First-principles data

With B1WC, we obtain for a neutral Al vacancy in CaGaAlS4 (Cmcm) (56-atom cell) (remark: doubtful) a computed largest spacing between adjacent energy levels near the Fermi level of 0.810 eV and a computed energy separation between the highest filled and lowest empty states of 0.810 eV. Calculations on BaAl(BO3)F2 (BABF) (P63/m) with r²SCAN yield an average Ba vibrational frequency ω_av of 95 1/cm, an average Al vibrational frequency ω_av of 464 1/cm, an average B vibrational frequency ω_av of 915 1/cm, an average O vibrational frequency ω_av of 530 1/cm and an average F vibrational frequency ω_av of 279 1/cm. Calculations on MgRu2P (Cmcm) with r2SCAN, quasi-harmonic to first order yield a r²SCAN orientation-averaged coefficient of linear thermal expansion at 300 K of 8.6 ×10⁻⁶ K⁻¹, a linear thermal expansivity α averaged from 300 K to 1000 K using the r2SCAN meta-GGA of 9.6 ×10⁻⁶ K⁻¹, a mode-averaged Grüneisen parameter at 300 K calculated with the r²SCAN functional of 1.50 and a thermal pressure coefficient αK_T at 300 K calculated with r²SCAN of 3.84 MPa/K. With r²SCAN, we obtain for Ca3CoMnO6 (R-3c) a density of 4.36 g/cm³, a decomposition energy (negative if stable) of -13 meV per atom and an atomization energy per atom of 5.45 eV per atom. Calculations on BaAgSb (P63/mmc) with r2SCAN+rVV10 yield an rms atomic displacement of barium per Cartesian direction at 298 K of 0.104 Å, an rms atomic displacement of silver per Cartesian direction at 298 K of 0.117 Å and an rms atomic displacement of antimony per Cartesian direction at 298 K of 0.101 Å. Calculations on Hf3V2In (Cmmm) with r2SCAN+rVV10 yield an electronic density of states near the Fermi level (within about 0.2 eV) of 0.499 states/eV per atom, a spin polarization ratio near the Fermi energy of -67.32 % and a highest spin moment of any atom of 2.240 μ_B. With r2SCAN+rVV10, we obtain for CdIn2NpCl8 (P2/m) a Cd–Cl nearest-neighbor distance of 2.45 Å, a Np–Cl nearest-neighbor distance of 2.59 Å and an In–Cl nearest-neighbor distance of 3.03 Å. Calculations on Hf3N4 (hafnium(IV) nitride) (C2/m) with r²SCAN yield a mean atomic volume of 11.9 Å3/atom. In experiments on Hf3N4 (I-43d), the volume is 10.75 Å³/atom (diffraction).